[r2SCAN] ThCo3 [R-3m]: theoretical energy gap including spin-orbit interaction = 0.00 eV
[r2SCAN] hexagonal Hf₆InSb₂ [#189]: theoretical energy gap including spin-orbit interaction = 0.00 eV
[HSE06] Cu₂ZnSi₀.₁₂₅Ge₀.₈₇₅S₄ [#31], random solid solution: theoretical energy gap including spin-orbit interaction = 1.85 eV, theoretical Eg bowing factor = 0.35 eV
[HSE06] trigonal Ga₂₃Si₂As₁₂P₁₁ [#156]: theoretical energy gap including spin-orbit interaction = 1.28 eV, density = 4.64 g/cc, formation energy with respect to competing phases = 25 meV/atom
[r2SCAN] monoclinic BaAu₄ [#12]: theoretical energy gap including spin-orbit interaction = 0.00 eV
[r2SCAN] monoclinic TaV₅C₃ [#12]: theoretical energy gap including spin-orbit interaction = 0.00 eV
[r2SCAN] orthorhombic Zr₂Ni₅Ir [#55]: theoretical energy gap including spin-orbit interaction = 0.00 eV
[r2SCAN] tetragonal WMnIr₆ [#123]: theoretical energy gap including spin-orbit interaction = 0.00 eV
[r2SCAN] La6Ru2RhAu [R3]: theoretical energy gap including spin-orbit interaction = 0.00 eV
[HSE06] monoclinic La₄GeTeS₂ [#10]: theoretical energy gap including spin-orbit interaction = 0.00 eV
[r2SCAN+rVV10] Cs3AgSn2Cl9 [P-3m1]: theoretical energy gap including spin-orbit interaction = 0.00 eV
[HSE06] Sr2GaSbP [P21/m]: theoretical energy gap including spin-orbit interaction = 0.00 eV
[r2SCAN] cubic Ta₂Rh₆B [#225]: theoretical energy gap including spin-orbit interaction = 0.00 eV
[r2SCAN+rVV10] CrNb2Te6 [C2/m]: theoretical energy gap including spin-orbit interaction = 0.00 eV
[HSEsol] Ca4Mg3Zn8Os(CO3)16 [R-3]: theoretical energy gap including spin-orbit interaction = 2.59 eV, density = 4.04 g/cc, formation energy with respect to competing phases = 29 meV/atom
[r2SCAN+rVV10] tetragonal PtTe [#131]: theoretical energy gap including spin-orbit interaction = 0.00 eV [observed: PtTe (R-3m): band gap 0 eV (a metal, no gap)]
[r2SCAN+rVV10] Bi-2234 (Sr₂Ca₃Bi₂Cu₄O₁₂): theoretical energy gap including spin-orbit interaction = 0.00 eV
[r2SCAN] triclinic FeNi₄Pt₇ [#2]: theoretical energy gap including spin-orbit interaction = 0.00 eV
[r2SCAN] rhombohedral Tl₃Mn₃VS₈ [#166]: theoretical energy gap including spin-orbit interaction = 0.00 eV
[HSE06] cubic NiPdCuSb [#216]: theoretical energy gap including spin-orbit interaction = 0.00 eV
[HSE06] orthorhombic ZrPtSi [#62]: theoretical energy gap including spin-orbit interaction = 0.00 eV
[HSE06] Ba2GaSnS5 [Cmc21]: theoretical energy gap including spin-orbit interaction = 0.00 eV
[HSE06] In₀.₁₀₈Ga₀.₈₉₂P [#216], random solid solution: theoretical energy gap including spin-orbit interaction = 2.23 eV, theoretical minimum vertical gap between the valence and conduction bands = 2.64 eV, theoretical Eg bowing factor = 0.08 eV
[HSE06] MgSi₀.₁₂₅Ge₀.₈₇₅N₂ [#33], random solid solution: theoretical energy gap including spin-orbit interaction = 4.34 eV, theoretical Eg bowing factor = 0.26 eV
[r2SCAN] rhombohedral La₂Au₆Ga₃ [#167]: theoretical energy gap including spin-orbit interaction = 0.00 eV
[HSE06] LaPd2Sb [R-3m]: theoretical energy gap including spin-orbit interaction = 0.00 eV
[HSE06] Cu₂Zn₀.₅Mg₀.₅SiSe₄ [#31], random solid solution: theoretical energy gap including spin-orbit interaction = 1.82 eV, theoretical Eg bowing factor = 0.20 eV
[r2SCAN] Ti4SnC2Sb [P-6m2]: theoretical energy gap including spin-orbit interaction = 0.00 eV
[r2SCAN] tetragonal Hf₂CrPt₉ [#123]: theoretical energy gap including spin-orbit interaction = 0.00 eV
[r2SCAN] Sc2HfZrAs4 [P2/m]: theoretical energy gap including spin-orbit interaction = 0.00 eV
[HSE06] triclinic Sr₄PdTi₃O₁₂ [#2]: theoretical energy gap including spin-orbit interaction = 2.25 eV
[HSE06] tetragonal Au₆GaBi [#123]: theoretical energy gap including spin-orbit interaction = 0.00 eV